Calculated properties

LuCuO2 [R-3m] was studied in r²SCAN, where its atomic volume equals 14 Å3/atom.
Within HSE06+D3(BJ), white P [P-1] (at 1 gigapascals) is found to have an atomic volume of 22 Å3/atom. As measured, P (P-1) at ambient pressure has a volume of 26.47 Å³/atom (158 K, diffraction).